HgCdNiF6 (P-31c) by r2SCAN+U → E<sub>hull</sub> 54 meV/atom, theoretical density 6.50 g/cm3, SOC-corrected formation energy -2.086 eV atom⁻¹
Li<sub>2</sub>Mg<sub>3</sub>H<sub>8</sub> (Cmce) by r2SCAN → E<sub>hull</sub> 36 meV/atom, cohesive energy per atom 2.37 eV atom⁻¹, theoretical density 1.15 g/cm3
SrAg2SnSe4 (I222) by r2SCAN+rVV10 → E<sub>hull</sub> 10 meV/atom, cohesive energy per atom 3.62 eV atom⁻¹, theoretical density 5.79 g/cm3, SOC-corrected formation energy -0.801 eV atom⁻¹
NaNpSn2Cl8 (P-1) by r2SCAN+U → E<sub>hull</sub> 55 meV/atom, theoretical density 3.57 g/cm3
Li<sub>4</sub>MgCo<sub>3</sub>O<sub>8</sub> (C2/m) by r2SCAN+U (remark: One compound that might be among its lowest competing phases, Li14MgCo13O28 (from the Materials Project, space group P-1, with 56 atoms in its primitive cell), went uncalculated, so the energy above the hull may be too low) → E<sub>hull</sub> 21 meV/atom
Tl2ScSbTe4 (P2/m) by r2SCAN+rVV10 → E<sub>hull</sub> 2 meV/atom, cohesive energy per atom 3.38 eV atom⁻¹, theoretical density 6.96 g/cm3, SOC-corrected formation energy -0.623 eV atom⁻¹
olivine-type NaEuGeO<sub>4</sub> by r2SCAN → E<sub>hull</sub> 0.0 meV/atom, cohesive energy per atom 5.05 eV atom⁻¹, theoretical density 5.16 g/cm3
Ge<sub>2</sub>TeS (P2<sub>1</sub>/m) by r2SCAN → E<sub>hull</sub> 106 meV/atom, cohesive energy per atom 3.32 eV atom⁻¹, theoretical density 5.01 g/cm3, SOC-corrected formation energy -0.073 eV atom⁻¹
C<sub>6</sub>H<sub>5</sub>N<sub>2</sub>NaO<sub>6</sub> (C2) by r2SCAN+rVV10 → E<sub>hull</sub> 485 meV/atom, cohesive energy per atom 4.75 eV atom⁻¹, theoretical density 1.92 g/cm3
NaIrPbH<sub>6</sub> (F-43m) by r2SCAN → E<sub>hull</sub> 0.0 meV/atom, cohesive energy per atom 3.00 eV atom⁻¹, theoretical density 6.94 g/cm3, SOC-corrected formation energy -0.186 eV atom⁻¹
LiIn2AsSe2 (I-4m2) by r2SCAN+rVV10 → E<sub>hull</sub> 8 meV/atom, cohesive energy per atom 3.36 eV atom⁻¹, theoretical density 4.90 g/cm3
Ca3InN3 (P21/c) by r2SCAN → E<sub>hull</sub> 51 meV/atom, cohesive energy per atom 4.05 eV atom⁻¹, theoretical density 3.96 g/cm3
In<sub>2</sub>SbP (Cm) by r2SCAN+rVV10 → E<sub>hull</sub> 33 meV/atom, cohesive energy per atom 3.15 eV atom⁻¹, theoretical density 5.34 g/cm3, SOC-corrected formation energy -0.245 eV atom⁻¹
Na<sub>4</sub>SnSe<sub>4</sub> (P-42<sub>1</sub>c) by r2SCAN+rVV10 → E<sub>hull</sub> 0.0 meV/atom, cohesive energy per atom 3.17 eV atom⁻¹, theoretical density 3.68 g/cm3, SOC-corrected formation energy -1.083 eV atom⁻¹ [measured: Na4SnSe4 (tetragonal): density 3.607 g/cm³ (single crystal, calculated from X-ray cell)]
Cs<sub>2</sub>PbPuSe<sub>4</sub> (P2/m) by r2SCAN+rVV10 → E<sub>hull</sub> 0.0 meV/atom, cohesive energy per atom 3.78 eV atom⁻¹, theoretical density 6.31 g/cm3, SOC-corrected formation energy -1.358 eV atom⁻¹
PuSe<sub>2</sub>IBr (P-1) by r2SCAN+rVV10 → E<sub>hull</sub> 28 meV/atom, cohesive energy per atom 3.61 eV atom⁻¹, theoretical density 6.17 g/cm3, SOC-corrected formation energy -1.201 eV atom⁻¹
Cd3(AsO4)2 (P21/c) by r2SCAN → E<sub>hull</sub> 0.0 meV/atom, cohesive energy per atom 3.87 eV atom⁻¹, theoretical density 5.57 g/cm3
Cu<sub>2</sub>InGaTe<sub>4</sub> (I-42m) by r2SCAN+rVV10 → E<sub>hull</sub> 4 meV/atom, cohesive energy per atom 3.32 eV atom⁻¹, theoretical density 6.03 g/cm3, SOC-corrected formation energy -0.314 eV atom⁻¹
KRhO<sub>2</sub> (R-3m) by r2SCAN → E<sub>hull</sub> 0.0 meV/atom, cohesive energy per atom 4.27 eV atom⁻¹, theoretical density 5.75 g/cm3
Nd<sub>2</sub>GeB<sub>2</sub>O<sub>8</sub> (Pbcn) by r2SCAN (remark: 4f levels left out) → E<sub>hull</sub> 0.0 meV/atom, theoretical density 5.79 g/cm3
K<sub>3</sub>Np<sub>3</sub>HfS<sub>8</sub> (R-3m) by r2SCAN+rVV10 → E<sub>hull</sub> 9 meV/atom, cohesive energy per atom 5.17 eV atom⁻¹, theoretical density 5.06 g/cm3, SOC-corrected formation energy -1.847 eV atom⁻¹
C<sub>8</sub>H<sub>12</sub>FNO<sub>4</sub>S (P-1) by r2SCAN+rVV10 → E<sub>hull</sub> 254 meV/atom, cohesive energy per atom 4.50 eV atom⁻¹, theoretical density 1.65 g/cm3
Na<sub>3</sub>SmEr<sub>2</sub>Te<sub>6</sub> (C2/m) by r2SCAN+rVV10 (remark: 4f levels left out) → E<sub>hull</sub> 2 meV/atom, theoretical density 5.89 g/cm3, SOC-corrected formation energy -1.546 eV atom⁻¹
CaSeO<sub>3</sub> (calcium selenite) (P2<sub>1</sub>/m) by r2SCAN → E<sub>hull</sub> 47 meV/atom, cohesive energy per atom 4.62 eV atom⁻¹, theoretical density 4.02 g/cm3